hexagonal Mn5Si3 in P63/mcm was studied in optB86b-vdW, where its spin moment of Mn equals 2.44 μB. In experiments on it, the ordered moment is 2.3 μB (for Mn, the largest of the sites' moments).

Within revPBE, Heusler MnRu2Ge is found to have a spin moment of Mn of 3.08 μB. Experiment gives MnRu2Ge (Fm-3m) an ordered moment of 3.8 μB (for Mn, neutron diffraction).

V2MnO4 in Fd-3m was studied in r²SCAN+U, where its spin moment of Mn equals 4.02 μB and its spin moment of V equals 1.51 μB. Experimentally, it has an ordered moment of 4.2 μB (for Mn, roughly, at 5 K, by neutron diffraction, on a powder) and an ordered moment of 1.3 μB (for V, roughly, at 5 K, by neutron diffraction, on a powder).

C1b SnPtMn was studied in vdW-DF3-opt2, where its spin moment of Mn equals 3.65 μB. In experiments on it, the ordered moment is 3.52 μB (cubic half-Heusler, for Mn, 2 K, powder neutron diffraction).

Within r²SCANh, MnPb2O4 in P-421c is found to have a spin moment of Mn of 2.54 μB.